First-principles data

| formula | space group | system | functional | result | experimental value |
|---|---|---|---|---|---|
| La2Be2TiO7 | P-42_1m | - | a learned potential, harmonic, on a structure that the potential relaxed and DFT didn't | MLIP ratio of the top to the bottom of the first phonon gap (1 if gapless) 1.06; zero-point energy from a machine-learned potential 77.8 meV atom⁻¹; S_vib (298 K, MLIP) 206 J/(mol K) | - |
| Cs2BIBr6 | C2/c | - | a learned potential, harmonic, on a structure that the potential relaxed and DFT didn't | MLIP ratio of the top to the bottom of the first phonon gap (1 if gapless) 1.19; zero-point energy from a machine-learned potential 25.7 meV atom⁻¹; S_vib (298 K, MLIP) 489 J/(mol K) | - |
| Ca3Al2Ge4O14 | C2 | - | a learned potential, harmonic, on a structure that the potential relaxed and DFT didn't | MLIP ratio of the top to the bottom of the first phonon gap (1 if gapless) 1.02; zero-point energy from a machine-learned potential 77.8 meV atom⁻¹; S_vib (298 K, MLIP) 391 J/(mol K) | - |
| Zr2Ti2MoCu | P4/mmm | - | PET-MAD, harmonic (on a structure that the potential relaxed and DFT didn't) | MLIP ratio of the top to the bottom of the first phonon gap (1 if gapless) 1.11; zero-point energy from a machine-learned potential 28.0 meV atom⁻¹; S_vib (298 K, MLIP) 213.6 J/(mol K); lattice specific heat Cv at 298 K (harmonic phonons, ML potential) 142.2 J/(mol K) | - |
| Rb2CuC3 | R3m | - | a learned potential, harmonic, on a structure that the potential relaxed and DFT didn't | MLIP ratio of the top to the bottom of the first phonon gap (1 if gapless) 1.5; zero-point energy from a machine-learned potential 61.8 meV atom⁻¹; S_vib (298 K, MLIP) 210.0 J/(mol K) | - |
| In2S3 | Cm | element: In | PET-MAD, harmonic, on a structure that the potential relaxed and DFT didn't | MLIP ratio of the top to the bottom of the first phonon gap (1 if gapless) 1.03; zero-point energy from a machine-learned potential 35.3 meV atom⁻¹; S_vib (298 K, MLIP) 170.5 J/(mol K); indium phonon band centre from a machine-learned interatomic potential 121 cm-1; mean force constant of In from a machine-learned potential 154 N/m | In2S3 (I41/amd): standard entropy = 163.6 J/(mol K) (298.15 K, evaluated compilation) |
| LuU2N3 | I4/mmm | - | PET-OMat, harmonic, on a structure that the potential relaxed and DFT didn't | MLIP ratio of the top to the bottom of the first phonon gap (1 if gapless) 1.53; zero-point energy from a machine-learned potential 48.5 meV atom⁻¹; S_vib (298 K, MLIP) 156.6 J/(mol K) | - |
| SrInPbH | P3m1 | element: Sr | PET-OMAD, harmonic, on a structure that the potential relaxed and DFT didn't | MLIP ratio of the top to the bottom of the first phonon gap (1 if gapless) 1.16; zero-point energy from a machine-learned potential 43.6 meV atom⁻¹; S_vib (298 K, MLIP) 160.0 J/(mol K); strontium phonon band centre from a machine-learned interatomic potential 76 cm-1; mean force constant of Sr from a machine-learned potential 35 N/m; rms displacement of Sr along one axis at 0 K from a machine-learned potential 0.0552 Å | - |